DFT results

At the r²SCAN level, CsCl-type LuAu shows an average Bader volume per Lu atom of 14.8 Å^3 and an average Bader volume per Au atom of 28.2 Å^3. According to r2SCAN+rVV10, ZnCl2(110) covered by MgAl2Se4(0001) has an interface separation energy of 0.16 J/m^2, a minimum distance across the interface d_min of 3.41 Å and an interface dipole Δ of 0.01 eV. According to r²SCAN, the (011) surface of PdCu47Ge6 in P1 has a surface energy of 1.4 J/m^2. At the r²SCAN level, ScTi3 in P63/mmc shows an average spin moment ms per Ti site including the moments it induces of 0.15 μ_B. At the r²SCAN level, a random solid solution of ScCoxPt1−xSi (x = 0.75) in Pnma shows a mean magnitude of ms(Co) inside atomic spheres of 0.84 μ_B. According to r2SCAN+rVV10, CuSbTe3 in P21/m has a volume-normalized absorption cross section of a small nanosphere in water (400–700 nm) of 14 μm²/μm³ and a volume-normalized absorption cross section of a small nanosphere in water (700–1350 nm) of 4.8 μm²/μm³. According to HSE, Rb2HfCl4F2 in C2/m has a theoretical Eg of 5.7 eV. At the r²SCAN level, ScNi2Sn in P63/mmc shows a density of states at the Fermi level with spin-orbit coupling of 0.57 per eV per atom. According to HSE, Lu2RuNi3 in R-3m (-1.2% equibiaxial strain in (10-10)) has a lowest zone-centre optic mode frequency (negative when imaginary) of 96.03 cm^-1. According to r2SCAN+SOC, Ti2Ir2SiGe in P-6m2 has a theoretical Eg of 0.0 eV. At the r²SCAN level, MnAu6In2 in P42/mnm shows a net spin moment of 0.0 μB per atom. At the r2SCAN+U+rVV10 level, TlTi2Br6 in C2/m shows an opposite-spin valence band edge below the VBM of 1.57 eV and a spin splitting between the conduction band edges of 1.56 eV. In experiments on CaSi2O5 (C2/c), the bulk modulus is 178.2 GPa (single crystal, single-crystal X-ray diffraction to 5.9 GPa). At the r²SCAN level, CaSi2O5 in P-1 shows a G-modulus of 83.4 GPa, a modulus of elasticity of 208 GPa, a ν of 0.24, a density of 3.55 g/cm3, a bulk modulus (K) of 119 GPa and a universal anisotropy index A^U of 1.1. At the r2SCAN+rVV10 level, La6As5F in C2/m shows a formation energy from the elements of -2.0 eV per atom. According to LDA, LaCoP in I41md (using the LaRhP cell parameters) has an electronic DOS in a window of about ±0.2 eV centered on the Fermi energy of 1.020 states/eV per atom and a largest local spin magnetic moment μ_spin of 0.000 μ_B. According to HSE06 with spin–orbit coupling, hole transport in ruarsite (RuAsS) in P21/c has a S (600 K, doping 1e+18 cm⁻³) of 717 μV K⁻¹, a S (600 K, doping 1e+19 cm⁻³) of 519 μV K⁻¹, a S (600 K, doping 1e+20 cm⁻³) of 326 μV K⁻¹ and a S (600 K, doping 1e+21 cm⁻³) of 154 μV K⁻¹. At the HSE level, Mg4InGaAs2N8 in Pm shows a theoretical Eg of 3.2 eV. According to r2SCAN+rVV10 with HSE06 band edges, the 6H SiC(0001)B/CaCrO4(110) interface has a valence band offset (film relative to the substrate) of 2.45 eV and a conduction band offset (film relative to the substrate) of 1.81 eV. According to r²SCAN, the G-phase Hf6Co16Si7(111) surface (terminated by Co over 3 Si and, on the other side, terminated by 3 Co over 3 Hf) has a γ_avg of 2.47 J/m^2 and a half the trace of the mean surface stress tensor (tensile positive) of 1.9 N/m. At the HSE level, RbK3S2 in P-4m2 shows a theoretical direct band gap of 3.200 eV. According to r²SCAN, Sr2Ir3AgSn4 in P-4m2 has a density of electronic states at εF of 0.59 per eV per atom. According to r2SCAN shifted to the HSE06 gap, RbK3Mg2Ge2 in Pm has a theoretical absorption onset relative to the band gap of 0.53 eV, a direct absorption edge (α = 10 μm⁻¹) of 1.46 eV, a linear absorption coefficient (direct transitions, 589 nm) of 63 per μm and an ideal solar cell efficiency η (thickness L = 0.5 μm, direct absorption) of 1.2 %. According to r²SCAN, RbK2LuBr6 in R3 has an ε(0) of 5. At the HSE level, C7H7ClO4 in P-1 shows a theoretical Eg of 3.6 eV.